Simulation summary

formula & space group & method & cell volume per atom [Å³ per atom] & experimental value \\
\hline
HgBe3S2Se2 & Pmm2 & LAK & 18.9 & - \\
platinum aluminum germanide (PtAlGe) & F-43m & HSE06 & 17.2 & - \\
barium beryllium phosphide (BaBe2P2) & I4/mmm & optB88-vdW & 18.0 & - \\
Mg2SiGeSe6 & R3 & r2SCAN+D3(BJ) & 21.5 & - \\
Pa-Pt-Cu compound PaPtCu & P63/mmc & r2SCAN & 18.2 & - \\
Sc-Au-Cu compound Sc3Au2Cu & P-3m1 & r2SCAN+rVV10 & 18.4 & - \\
Ca-Pt-Ga compound Ca2Pt5Ga4 & Fmmm & r2SCAN & 18.8 & - \\
potassium indium silicide (KInSi) & P-6m2 & r2SCAN & 31.5 & - \\
cesium sodium sulfide (Cs2Na12S7) & P-3 & r2SCAN & 23.9 & - \\
indium gallium aluminum antimonide (InGa3AlSb5) & Imm2 & PBEsol & 29.8 & - \\
K3EuGe3O8(OH)2 & Pnma & r2SCAN & 15.1 & volume 15.11 Å³/atom (296 K, diffraction) \\
ZrGe2O6 & Pbcn & r2SCAN & 9.9 & - \\